When ZrIr3(100)/CoPt(001) is calculated with r2SCAN+rVV10, the ideal work of separation is 6.24 J/m^2, the shortest distance across the interface is 2.56 Å and the Φ(ZrIr3) − Φ(CoPt) is 0.65 eV.
When orthorhombic La3Ir2Si2 in Cmcm, No. 63 is calculated with DFT-r2SCAN, the N(E_F) is 0.61 per eV per atom.
We ran DFT-r2SCAN on monoclinic Y8Se3S4 in C2/m, No. 12 and found that its N(E_F) is 0.41 per eV per atom.
When orthorhombic NaRuO3 in Pnma, No. 62 is calculated with DFT-r2SCAN, the largest altermagnetic splitting between spin-up and spin-down bands is 0.20 eV, the mean altermagnetic spin-splitting energy ⟨ΔE⟩ is 0.032 eV and the altermagnetic (AM) stabilisation energy ΔE = min(E_non-AM) − min(E_AM) is 18.4 meV per magnetic atom.
When Zr2CuAu in Pmma is calculated with DFT-r2SCAN, the ρλ figure of merit along the worst transport axis is 16.8 ×10⁻¹⁶ Ω m².
We ran DFT-r2SCAN on La2MgGa in Cmcm and found that its ε_2^inter(3 eV) is 9.6 and its ε_2^inter(5 eV) is 7.3.
Experimentally, VRu (Pm-3m) has a volume of 13.37 Å³/atom (diffraction). We ran r2SCAN+SOC on B2 VRu and found that its mean atomic volume is 13.3 Å³/atom.
When orthorhombic NaAu3Co4O8 in Imm2, No. 44 is calculated with DFT-PBEsol, the formation enthalpy is -0.88 eV atom⁻¹.
When 1T-PdS2 is calculated with r2SCAN+rVV10, the sulfur electric field gradient (V_zz) is -0.71 ×10²¹ V/m², the EFG asymmetry parameter η at the S site is 0.00, the absolute value of eQV_zz/h at the sulfur nucleus is 1.19 MHz and the highest ν_NQR(S) is 0.597 MHz.
We ran DFT-r2SCAN on InNbO3 in R-3 and found that its mean atomic volume is 17.7 Å³/atom.
We ran r2SCAN+rVV10 on tetragonal AlSnSe2 in I4/mcm, No. 140 (remark: metallic, and in good metals electrons carry most of the heat) and found that its bulk modulus divided by modulus of rigidity is 2.72, its longitudinal sound velocity is 3.51 km s⁻¹, its transverse sound velocity is 1.74 km s⁻¹, its average sound speed v_avg is 1.95 km s⁻¹, its T_Debye is 196 K and its glass limit of κ_lat is 0.44 W m⁻¹ K⁻¹.
We ran r2SCAN+rVV10 on C13H11N3O in P-1 and found that its stiffness matrix element C45 is -5.0 GPa, its stiffness matrix element C46 is 4.2 GPa and its stiffness matrix element C56 is -2.2 GPa.
We ran rVV10 on trigonal CaBi2O6 in P-31m, No. 162 (+1% isotropic strain within the (0001) plane) and found that its theoretical smallest direct gap is 1.374 eV.
We ran r2SCAN+rVV10 on tetragonal ZnSnSb2 in I-42d, No. 122 and found that its thermal pressure coefficient along the a axis at 300 K is 1.0 MPa/K, its temperature derivative of thermal pressure in the b direction at 300 K is 1.0 MPa/K and its compressive thermal stress along c per unit temperature rise in a fixed cell at 300 K is 0.99 MPa/K.
We ran r2SCAN+U+rVV10 shifted to the HSE06 gap on monoclinic TlCaVBr6 in C2/c, No. 15 and found that its RI (long-wavelength limit) is 1.97, its optical dielectric constant is 3.88, its refractive index at 589 nm is 2.13, its zero-frequency electronic birefringence Δn(0) is 0.026, its double refraction for 589 nm light is 0.091 and its direct-transition absorption onset at α = 1 × 10⁴ cm⁻¹ is 2.20 eV.
We ran DFT-r2SCAN on LaRh6Ge3Sb in P-6m2 and found that its stiffness matrix element C11 is 277 GPa, its stiffness matrix element C12 is 126 GPa, its stiffness matrix element C13 is 141 GPa, its stiffness matrix element C33 is 254 GPa and its stiffness matrix element C44 is 78.5 GPa.
When orthorhombic CrNiAg2 in Pma2, No. 28 is calculated with DFT-r2SCAN, the formation enthalpy is 0.06 eV atom⁻¹.
When tetragonal MnPtSnO6 in P42nm, No. 102 is calculated with r2SCAN+U, the square root of the per-axis mean-square displacement (MSD) of Mn at 0 K is 0.033 Å, the square root of the per-axis mean-square displacement (MSD) of Pt at 0 K is 0.024 Å, the square root of the per-axis mean-square displacement (MSD) of Sn at 0 K is 0.029 Å and the square root of the per-axis mean-square displacement (MSD) of O at 0 K is 0.054 Å.
We ran r2SCAN+rVV10 on KTl2GaCl6 in P-3m1 and found that its formation enthalpy is -1.49 eV atom⁻¹.
When Ba4Sb2N in I4/mmm is calculated with r2SCAN+rVV10, the N magnetic moment is 0.67 μB.
When Mn3Te4 in C2/m is calculated with DFT-r2SCAN, the manganese 3d occupation number per atom is 5.4, the E_F-referenced center of mass of the occupied Mn 3d partial DOS is -3.80 eV, the tellurium 5s occupation number per atom is 1.9, the E_F-referenced center of mass of the occupied Te 5s partial DOS is -11.43 eV, the tellurium 5p occupation number per atom is 4.7 and the E_F-referenced center of mass of the occupied Te 5p partial DOS is -3.00 eV.
When tetragonal MoWSe6 in P4/n, No. 85 is calculated with DFT-r2SCAN (remark: without LO-TO splitting), the top zone-centre optical mode is 386 1/cm.
When La2Ni2Zn in Immm is calculated with DFT-r2SCAN, the stiffness matrix element C44 is 13.0 GPa, the stiffness matrix element C55 is 12.0 GPa and the stiffness matrix element C66 is 28.6 GPa.
We ran r2SCAN+rVV10 on GdVO4(110)/ZnSiN2(100) and found that its ideal work of separation is 1.62 J/m^2, its shortest distance across the interface is 1.60 Å and its interface dipole is 0.146 eV.